Al4CN2O (I-42m), at 3 GPa
functional: r2SCAN
lowest Γ-point phonon frequency excluding acoustic modes (imaginary reported as negative): 319.4 cm⁻¹
orientation-averaged phonon thermal conductivity at 300 K: 106.8 W/(m·K)
κ$_{ph}$(300 K) perpendicular to the c axis: 107.8 W/(m·K)
phonon thermal conductivity along the c-axis at 300 K: 104.8 W/(m·K)
orientation-averaged phonon thermal conductivity at 300 K for isotopically pure material: 107.0 W/(m·K)

zinc-blende BP (F-43m), -3.6% uniaxial strain along [001]
functional: r2SCAN
lowest Γ-point phonon frequency excluding acoustic modes (imaginary reported as negative): 835.9 cm⁻¹
orientation-averaged phonon thermal conductivity at 300 K: 522.5 W/(m·K)
κ$_{ph}$(300 K) perpendicular to the c axis: 525.4 W/(m·K)
phonon thermal conductivity along the c-axis at 300 K: 516.6 W/(m·K)
orientation-averaged phonon thermal conductivity at 300 K for isotopically pure material: 584.9 W/(m·K)
expt.: unstrained BP (F-43m): thermal conductivity 490 W/(m K) (295 K, time-domain thermoreflectance), thermal conductivity 350 W/(m K) (300 K)

Cs2SnCl2I2 (I4/mmm), +1.6% biaxial strain in the (100) plane
functional: PBEsol
lowest Γ-point phonon frequency excluding acoustic modes (imaginary reported as negative): 24.46 cm⁻¹

InSn (P4/mmm, #123)
functional: PBEsol
lowest Γ-point phonon frequency excluding acoustic modes (imaginary reported as negative): 26.19 cm⁻¹

H (P63/mmc)
functional: HSE06+D3
remark: doubtful: two programs disagree under rVV10
lowest Γ-point phonon frequency excluding acoustic modes (imaginary reported as negative): -199.3 cm⁻¹

Zr$_6$PdIn (Pm-3, #200)
functional: HSE12
lowest Γ-point phonon frequency excluding acoustic modes (imaginary reported as negative): 92.83 cm⁻¹

Be$_2$Cd$_2$S$_3$Te (R3m, #160)
functional: r2SCAN
lowest Γ-point phonon frequency excluding acoustic modes (imaginary reported as negative): 33.54 cm⁻¹

CaIrGe$_2$ (R-3m, #166), on the lattice of SrIrGe2
functional: MACE-MPA-0 (machine-learned potential)
lowest Γ-point phonon frequency excluding acoustic modes (imaginary reported as negative): 38.24 cm⁻¹

HgZn4Se2Te3 (R3m), -2.4% uniaxial strain along [11-20]
functional: PBEsol
lowest Γ-point phonon frequency excluding acoustic modes (imaginary reported as negative): 17.93 cm⁻¹

Lu$_2$YAlO$_6$ (R-3, #148)
functional: PBEsol
lowest Γ-point phonon frequency excluding acoustic modes (imaginary reported as negative): 118.1 cm⁻¹
average electronic part of the relative permittivity: 4.213
orientation-averaged phonon thermal conductivity at 300 K: 8.312 W/(m·K)
κ$_{ph}$(300 K) perpendicular to the c axis: 9.498 W/(m·K)
phonon thermal conductivity along the c-axis at 300 K: 5.939 W/(m·K)
orientation-averaged phonon thermal conductivity at 300 K for isotopically pure material: 8.313 W/(m·K)

WAl$_2$Cu (P4/mmm, #123)
functional: PET-OMat-S (machine-learned potential)
lowest Γ-point phonon frequency excluding acoustic modes (imaginary reported as negative): 77.62 cm⁻¹

SrAg$_2$GaSi (I4mm, #107)
functional: HSE06
lowest Γ-point phonon frequency excluding acoustic modes (imaginary reported as negative): 65.40 cm⁻¹

stannite Cu$_2$CdSiTe$_4$ (I-42m, #121), +1.5% biaxial strain in the (001) plane, other dimensions held
functional: HSE06
lowest Γ-point phonon frequency excluding acoustic modes (imaginary reported as negative): 46.84 cm⁻¹

TiWP$_2$ (P-3m1, #164)
functional: PBEsol
lowest Γ-point phonon frequency excluding acoustic modes (imaginary reported as negative): 205.6 cm⁻¹
basal-plane resistivity due to electron-phonon scattering at 300 K: 28.86 uOhm cm
phonon-induced electrical resistivity in the c direction at 300 K: 32.09 uOhm cm
electron-phonon coupling parameter: 0.314
electron mean free path at 300 K: 7.024 nm

CuNiO$_2$ (C2/m, #12), -1% biaxial strain in the (001) plane
functional: r2SCAN
remark: doubtful
lowest Γ-point phonon frequency excluding acoustic modes (imaginary reported as negative): 144.5 cm⁻¹

SrLi$_2$Pt (Cmcm, #63)
functional: PBEsol
lowest Γ-point phonon frequency excluding acoustic modes (imaginary reported as negative): 40.10 cm⁻¹

C12H10N2Te2 (P1), at 3 GPa
functional: rVV10
lowest Γ-point phonon frequency excluding acoustic modes (imaginary reported as negative): 52.89 cm⁻¹

zinc-blende ZnSe (F-43m), +3% uniaxial strain along [111]
functional: PBEsol
lowest Γ-point phonon frequency excluding acoustic modes (imaginary reported as negative): 198.8 cm⁻¹
orientation-averaged phonon thermal conductivity at 300 K: 16.66 W/(m·K)
phonon thermal conductivity along the c-axis at 300 K: 17.18 W/(m·K)
orientation-averaged phonon thermal conductivity at 300 K for isotopically pure material: 17.48 W/(m·K)
expt.: unstrained ZnSe (F-43m): thermal conductivity 18 W/(m K) (300 K, CVD material), thermal conductivity 0.19 W/(cm K) (300 K, lattice part)

Fe$_2$Ga$_3$ (P-3m1, #164)
functional: PBEsol
lowest Γ-point phonon frequency excluding acoustic modes (imaginary reported as negative): 94.02 cm⁻¹

Ti$_6$N (P-31m, #162)
functional: HSE06
lowest Γ-point phonon frequency excluding acoustic modes (imaginary reported as negative): 177.8 cm⁻¹

CuSnBi (F-43m, #216)
functional: HSE06
lowest Γ-point phonon frequency excluding acoustic modes (imaginary reported as negative): 61.32 cm⁻¹

Ba$_2$TiO$_2$S$_2$ (P2$_1$/m, #11)
functional: MACE-MPA-0 (machine-learned potential)
lowest Γ-point phonon frequency excluding acoustic modes (imaginary reported as negative): 60.63 cm⁻¹

Li$_2$RaGeSe$_4$ (I-42m, #121)
functional: r2SCAN
lowest Γ-point phonon frequency excluding acoustic modes (imaginary reported as negative): 55.81 cm⁻¹
average electronic part of the relative permittivity: 5.041
directionally averaged long-wavelength refractive index: 2.245

Rb$_2$Au$_6$SnPb (R3m, #160)
functional: PET-OMat-S (machine-learned potential)
lowest Γ-point phonon frequency excluding acoustic modes (imaginary reported as negative): 18.18 cm⁻¹